compound & space group & case & method & remark & computed energy gap [eV] & experiment \\
\hline
orthorhombic NaCaPO$_4$ & Cmcm & - & HSE06 & - & 6.66 & - \\
rhombohedral LaFCl$_2$ & R3m & - & LDA & - & 4.04 & - \\
rhombohedral Sb & R$\bar{3}$m & - & BEEF-vdW & - & 0.00 & Sb (amorphous): band gap = 0.1 eV \\
KRhF6 & R-3 & (11-20) surface, 3.7 Å film & HSE12s & - & 2.57 & - \\
monoclinic Ba$_2$Te$_3$O$_8$ & C2/c & - & r²SCAN+rVV10 & - & 4.00 & - \\
cubic Bi$_3$AlO & Pm$\bar{3}$m & - & LDA & - & 0.00 & - \\
GeSi5C5Sn & P3m1 & +1.6% biaxial strain in the (0001) plane, other dimensions held & PBEsol+D3(BJ) & - & 0.00 & - \\
Zn2InAl2 & - & (100) film, about 10 Å thick (on the ordered crystal's own axes) & HISS & - & 0.00 & - \\
RuPd7Pt4 & P-3m1 & - & r²SCAN & - & 0.00 & - \\
orthorhombic AsS & P2$_1$2$_1$2$_1$ & - & HSE06 & - & 2.43 & AsS (P21/c): band gap = 2.4 eV (single crystal, photoconductivity threshold) \\
triclinic Ba$_2$Ga$_2$Al$_2$Se$_3$S$_5$ & P1 & - & PBEsol & - & 2.20 & - \\
orthorhombic K$_3$Sn$_5$Cl$_3$F$_{10}$ & Cmcm & - & HSE06 & - & 3.99 & - \\
triclinic C$_7$H$_5$O$_2$Cl & P$\bar{1}$ & - & HSE06 & - & 4.20 & - \\
AsSe5 & Cm & - & r²SCAN+rVV10 & - & 0.00 & - \\
(0001) rhombohedral RhPt$_3$Pd$_3$ surface & R$\bar{3}$ & 9.0 Å thick film & BEEF-vdW & - & 0.00 & - \\
rhombohedral KLaSSe & R3m & - & PBEsol & - & 2.29 & - \\
orthorhombic Eu$_2$TaN$_3$ & Cmc2$_1$ & - & HSE06 & - & 1.08 & - \\
orthorhombic CuInZrS$_3$ & Cmcm & - & r²SCAN & - & 0.69 & - \\
Ba2BiFeO5 & Cmc21 & - & HSE06 & - & 3.36 & - \\
cubic Mn$_2$RuSi & F$\bar{4}$3m & - & HISS & - & 0.00 & - \\
LuY$_4$P$_5$ & I4/m, No. 87 & - & r²SCAN & - & 0.00 & - \\
monoclinic TmHO & P2$_1$/c & - & HSE06 & 4f levels left out & 4.87 & - \\
cubic NiPd$_3$O$_8$ & P4$_3$32 & - & r²SCAN & - & 1.76 & - \\
tetragonal Al$_4$NAs$_2$Sb & I$\bar{4}$2m & external pressure of 0.5 GPa & N12-SX & - & 1.27 & - \\